The electron affinity of nitrogen is not positive, as its atom forms no stable anion. The electron affinity of the oxygen atom is 1.46 eV. Fluorine has an electron affinity of 3.40 eV. The electron affinity of neon is not positive, as its atom forms no stable anion.